{"compound": "ZnNiAl4O8", "space_group": "R3m", "method": "DFT-HSE06", "maximum magnitude of the atomic-sphere moment μ(Ni) [μ_B]": 1.69}
{"compound": "NaAg3F6", "space_group": "Amm2", "method": "DFT-HSE06", "maximum magnitude of the atomic-sphere moment μ(Ag) [μ_B]": 0.56, "maximum magnitude of the atomic-sphere moment μ(F) [μ_B]": 0.17}
{"compound": "Rb3RuF6", "space_group": "P-1", "method": "DFT-HSE06", "maximum magnitude of the atomic-sphere moment μ(Ru) [μ_B]": 0.66}
{"compound": "calcite-type NiCO3", "experiment": "ordered moment 1.9 μB (for Ni, at 4.5 K, by neutron diffraction, on a powder)", "method": "DFT-HSE06", "maximum magnitude of the atomic-sphere moment μ(Ni) [μ_B]": 1.74}
{"compound": "SrCa7Mn7TiO24", "space_group": "R3m", "method": "DFT-HSE06", "maximum magnitude of the atomic-sphere moment μ(Mn) [μ_B]": 2.50}
{"compound": "Sr3TiNb2O9", "space_group": "P-3m1", "method": "DFT-HSE06", "maximum magnitude of the atomic-sphere moment μ(Ti) [μ_B]": 0.22, "maximum magnitude of the atomic-sphere moment μ(Nb) [μ_B]": 0.19}
{"compound": "Mn2Si4O11", "space_group": "P-1", "method": "DFT-HSE06", "maximum magnitude of the atomic-sphere moment μ(Mn) [μ_B]": 3.21}
{"compound": "V2O2(AsO4)", "space_group": "P212121", "method": "DFT-HSE06", "maximum magnitude of the atomic-sphere moment μ(V) [μ_B]": 1.46, "maximum magnitude of the atomic-sphere moment μ(O) [μ_B]": 0.14}
{"compound": "Ag2PdF8", "space_group": "P2_1/c", "method": "DFT-HSE06", "maximum magnitude of the atomic-sphere moment μ(Ag) [μ_B]": 0.59, "maximum magnitude of the atomic-sphere moment μ(F) [μ_B]": 0.19}
{"compound": "MnHfSnO6", "space_group": "P4_2nm", "method": "DFT-HSE06", "maximum magnitude of the atomic-sphere moment μ(Mn) [μ_B]": 2.67}
{"compound": "NaTl2Cr3F12", "space_group": "C2/m", "method": "DFT-HSE06", "maximum magnitude of the atomic-sphere moment μ(Cr) [μ_B]": 2.40}
{"compound": "Rb2BaZn3F12", "space_group": "R-3m", "method": "DFT-HSE06", "maximum magnitude of the atomic-sphere moment μ(Zn) [μ_B]": 0.21, "maximum magnitude of the atomic-sphere moment μ(F) [μ_B]": 0.16}
{"compound": "Cu11Mn13O32", "space_group": "C2/m", "method": "DFT-HSE06", "maximum magnitude of the atomic-sphere moment μ(Mn) [μ_B]": 3.38, "maximum magnitude of the atomic-sphere moment μ(Cu) [μ_B]": 0.74, "maximum magnitude of the atomic-sphere moment μ(O) [μ_B]": 0.13}
{"compound": "Fe2(HPO3)3", "space_group": "P6_3/m", "method": "DFT-HSE06", "maximum magnitude of the atomic-sphere moment μ(Fe) [μ_B]": 4.05}
{"compound": "NiAuGa2Te4", "space_group": "I-4", "method": "DFT-HSE06", "maximum magnitude of the atomic-sphere moment μ(Ni) [μ_B]": 0.90}
{"compound": "K2CeInCl8", "space_group": "P2/m", "method": "DFT-HSE06", "maximum magnitude of the atomic-sphere moment μ(Ce) [μ_B]": 0.98}